Calculated properties

CuSe2Y in R-3m was studied in optPBE-vdW (remark: without LO-TO splitting), where its top optical phonon equals 298 cm-1.
Mg6Bi2PN in Fm-3m was studied in r²SCAN (remark: has imaginary modes; without LO-TO splitting), where its top optical phonon equals 487 cm-1.
Within r²SCAN+U, CaFeMg14O16 in Pmmm (remark: without LO-TO splitting) is found to have a top optical phonon of 662 cm-1.
Within PET-MAD-S 1.6 (machine-learned potential), LaScAuSi2 in I-4m2 (remark: without LO-TO splitting) is found to have a top optical phonon of 355 cm-1.
AgBi2F12 in P-1 was studied in r²SCAN+rVV10 (remark: without LO-TO splitting), where its top optical phonon equals 596 cm-1.
AgBaNbSe4 in P2_1/m was studied in r²SCAN+rVV10 (remark: has imaginary modes; without LO-TO splitting), where its top optical phonon equals 335 cm-1.
B2NP in I-42d (under 6 GPa pressure) was studied in GGA-PBEsol (remark: without LO-TO splitting), where its top optical phonon equals 947 cm-1.
Within PET-MAD-S 1.6 (machine-learned potential), CdHg6S7 in R3m (remark: without LO-TO splitting) is found to have a top optical phonon of 283 cm-1.
Rb2SiAs2 in Ibam was studied in r²SCAN+rVV10 (remark: without LO-TO splitting), where its top optical phonon equals 415 cm-1.
MgPt2Y in Fm-3m was studied in LDA (remark: without LO-TO splitting), where its top optical phonon equals 250 cm-1.
Within r²SCAN, LiZnAsO4 in I-4 (remark: without LO-TO splitting) is found to have a top optical phonon of 817 cm-1.
Within PET-OMat-S (machine-learned potential), As2In3N in P3m1 (remark: without LO-TO splitting) is found to have a top optical phonon of 487 cm-1.
Within HISS+SOC, CdCl6RhTl in P312 (remark: without LO-TO splitting) is found to have a top optical phonon of 325 cm-1.
O6PtTeZn in P4_2nm was studied in r²SCAN (remark: without LO-TO splitting), where its top optical phonon equals 772 cm-1.
Within HSE, As2BaMnOTi in Pmmm (remark: doubtful; without LO-TO splitting) is found to have a top optical phonon of 506 cm-1.
Within HSE, CuNa2PS4 in I-42m (remark: without LO-TO splitting) is found to have a top optical phonon of 544 cm-1.
Within r²SCAN+U, ClCsFe3K2O14P4 in P-1 (remark: without LO-TO splitting) is found to have a top optical phonon of 1254 cm-1.
α-GeS (strained +4.5% in shear between [010] and [100]) was studied in rVV10 (remark: without LO-TO splitting), where its top optical phonon equals 309 cm-1.
Within GGA-PBEsol, InOPS3 in P1 (remark: without LO-TO splitting) is found to have a top optical phonon of 973 cm-1.
FeGaMg in I4mm was studied in HISS (remark: not the ground state; doubtful: it relaxed to a cell whose proportions differ from the given one's by over 8%; without LO-TO splitting), where its top optical phonon equals 251 cm-1.
Within GGA-PBEsol, zinc-blende MgSe in F-43m (+1.2% biaxial strain in the (001) plane) (remark: without LO-TO splitting) is found to have a top optical phonon of 271 cm-1.
Ba2SrTe3 in Immm was studied in r²SCAN+rVV10 (remark: without LO-TO splitting), where its top optical phonon equals 119 cm-1.
Within GGA-PBEsol, double perovskite Cl6Cs2NaY (remark: without LO-TO splitting) is found to have a top optical phonon of 284 cm-1. Experimentally, Cl6Cs2NaY (Fm-3m) has a highest zone-centre phonon of 285 cm⁻¹ (Raman spectroscopy).
Ga2Sb4N3As3 in Pmm2 (on the lattice of Ga2Al4N3As3) was studied in r²SCAN (remark: without LO-TO splitting), where its top optical phonon equals 689 cm-1.